Simulation summary

r2SCAN+rVV10 gives monoclinic Sn₄SiS₆ (Cc) a formation energy relative to the convex hull of 105 meV per atom, an E_coh of 3.86 eV atom⁻¹, a mass per unit volume of 3.83 g/cm^3 and a ΔHf (incl. SOC) of -0.475 eV atom⁻¹.

r2SCAN+U predicts that triclinic CaFeVP₄O₁₄ (P1) has a width of the fully spin-polarized energy window below the VBM of 1.34 eV and an opposite-spin conduction band edge above the CBM of 1.44 eV.

r2SCAN gives hexagonal Co₁₂Ho₂P₇ (P-6) a Ho 5d projected DOS at the Fermi level (states/eV per Ho atom) of 0.31, a Co 3d projected DOS at the Fermi level (states/eV per Co atom) of 0.51 and a P 3p projected DOS at the Fermi level (states/eV per P atom) of 0.15.

PET-MAD-S 1.6 (machine-learned potential) predicts that In2B3As3Sb2 (Imm2) (at 16 GPa) (remark: doubtful: it relaxed to a cell whose proportions differ from the given one's by over 8%) has a V/N of 18 Å³/atom.

r2SCAN+rVV10 predicts that the cubic MgAg (110)/β-BaB₂O₄ (11-20) interface (remark: this method failed a lab check: work of separation) has a work of separation of 0.70 J/m^2.

r2SCAN gives orthorhombic K₄P₂Se₆·4H₂O (Cmce) a second-order elastic constant C44 of 5.1 GPa, a second-order elastic constant C55 of 15.1 GPa and a second-order elastic constant C66 of 5.5 GPa.

PBEsol gives LaYInCd (F-43m) an incompressibility of 58 GPa.

r2SCAN gives monoclinic RhHf₂Ge₂ (C2/m) an interband ε2 at 0.5 eV of 52, an interband ε2 at 0.75 eV of 30, an interband ε2 at 1 eV of 24, an interband ε2 at 1.25 eV of 22, an interband ε2 at 1.5 eV of 21 and an interband ε2 at 2 eV of 21.

PBE0 predicts that O on N's site next to O on N's site in wurtzite AlN (P63mc) has a pairing energy (energy released on pairing) for O(N)¹⁺ + O(N)¹⁺ ⇌ (O(N)-O(N))²⁺ of -0.56 eV, a pairing energy (energy released on pairing) for O(N)¹⁻ + O(N)¹⁺ ⇌ (O(N)-O(N))⁰ of 1.20 eV and a pairing energy (energy released on pairing) for O(N)¹⁻ + O(N)¹⁻ ⇌ (O(N)-O(N))²⁻ of 0.57 eV.

r2SCAN gives the (110) surface of Cu7Si (Fm-3m) (ending in half a plane of Cu over Cu3Si) a specific surface energy of 1.7 J/m^2.

PBEsol gives cubic SnZrRa₂O₆ (Fm-3m) a formation enthalpy of -2.8 eV atom⁻¹.

HSE06+D3 gives trigonal Se (P3121) (+0.75% uniaxial strain along [1-100]) a V/N of 30 Å³/atom. In experiments on unstrained Se (P3121), the volume is 26.10 Å³/atom (diffraction).